crystal	symmetry	system	functional	remark	result	lab value
CsFeZnP2	I-4m2, No. 119	-	r²SCAN	-	formation energy -0.48 eV per atom	-
ordered In0.5Ga1.5Se3	P1, No. 1	-	r²SCAN	-	calculated least direct gap 1.45 eV	-
ordered Hf0.75Ti0.25NiSn	P-43m, No. 215	-	SCAN	doubtful: it includes the strain energy of another functional's geometry	formation energy -0.73 eV per atom	-
TlBaBiSnTe5	Cmc21	-	r2SCAN+rVV10	-	formation energy -0.67 eV per atom	-
famatinite-type Ga0.75Al0.25As	-	-	GLLB-SC	-	hole mass (harmonic mean over directions) 0.159 m_e	-
ZnSe	P63mc, No. 186	at the lattice parameters of ZnS	GGA-PBE	-	shear modulus (Hill average) 22.36 GPa; Young's modulus (Hill average) 62.76 GPa; elastic constant C11 138.3 GPa; elastic constant C12 99.05 GPa; elastic constant C13 83.20 GPa	unstrained ZnSe (F-43m): shear modulus 28.9 GPa (polycrystal, ultrasonic pulse-echo overlap), Young's modulus 70.3 GPa (polycrystal, CVD material)
2H-SnS2	P-3m1, No. 164	2D form, layer count 3	DFT-LDA	-	cleavage energy 0.28 J/m²	-
TaWC2	R3m, No. 160	-	r²SCAN	-	volume 10.7 Å³ per atom	-
calcite-type AlBO3	-	-	PET-OMat-S (machine-learned potential)	-	shear modulus (Hill average) 125.6 GPa; Young's modulus (Hill average) 311.4 GPa; elastic constant C11 471.2 GPa; elastic constant C12 139.6 GPa; elastic constant C13 85.95 GPa; elastic constant C33 294.1 GPa	-
H3OF	Cc, No. 9	-	r2SCAN+rVV10	-	volume 8.8 Å³ per atom	H3OF (Pnma): volume 8.03 Å³/atom (diffraction)
Fe4IrAl8	I4/mmm, No. 139	u: 6.6, double counting: fixed, kelvin: 600	PBEsol+DMFT at 600 K with U = 6.6 eV and a fixed double counting	-	magnetic ions' share of the states at the poorer edge of the gap by DMFT, taken as 0 if there is no gap or a wide band sets it 0.0 %	-
Zr4Al3	P6/mmm, No. 191	-	r²SCAN	-	formation energy -0.51 eV per atom	-
RbPt3B	P6/mmm, No. 191	-	r²SCAN	-	formation energy -0.22 eV per atom	-
EuSnF6	Fm-3m, No. 225	-	r²SCAN	the magnetic order is undecided	magnetic moment 0.88 μB per atom	-
Na3TlCl4	Pm-3m	-	r2SCAN+rVV10	-	density 3.36 g/cm³; energy above competing phases 94 meV/atom; cohesive energy 3.20 eV/atom	-
AuGa2	Fm-3m, No. 225	uniaxial ε_[001] = +2.4%, ε⊥ = 0	GGA-PBEsol	-	density of states within about 0.2 eV of the Fermi level 0.314 states/eV per atom; mean Fermi velocity 11.18 10⁵ m/s; Drude plasma energy (mean over directions) 7.590 eV; Drude plasma energy (in the basal plane) 7.525 eV; Drude plasma energy (along c) 7.718 eV; resistivity times mean free path, ρλ (mean over directions) 10.20 10⁻¹⁶ Ω m²	-
Ga2AlSb3	Pm, No. 6	uniaxial [001] strain of +2%	PET-OMat-S (machine-learned potential)	-	energy relative to the unstrained cell 3.203 meV/atom; uniaxial stress, positive in tension 1.682 GPa	-
BaNi2Al9	P6/mmm, No. 191	H in an interstitial position	r²SCAN	-	binding energy of one added H atom -0.37 eV; volume that one added H atom takes up 3.4 Å³; change of the cell's net moment with one H atom added 0.00 μB	-
TlRe3Te4Cl2	P-1, No. 2	-	r2SCAN+rVV10	-	density 8.21 g/cm³; energy above competing phases 17 meV/atom; cohesive energy 4.38 eV/atom	-
NaSb4F13	P1, No. 1	gap: HSE06, wavelength: 589, thickness: 500	r2SCAN+D3 with independent particles and HSE06's gap	-	electronic permittivity by independent particles 2.71	-
ordered Cs0.75Rb0.25I	Pm-3m, No. 221	-	PBEsol0	-	calculated band gap 5.53 eV	-
ordered InOI0.5Br0.5	Pmm2, No. 25	-	r2SCAN+rVV10	-	volume 22.7 Å³ per atom	-
Mg2IrH4	C2/m, No. 12	-	r²SCAN	-	volume 10.0 Å³ per atom	-
Li3Sb	Fm-3m, No. 225	biaxial ε∥ = -1.6%, (001) plane	PBEsol+D3(BJ)	-	electron effective mass 0.36 electron masses	-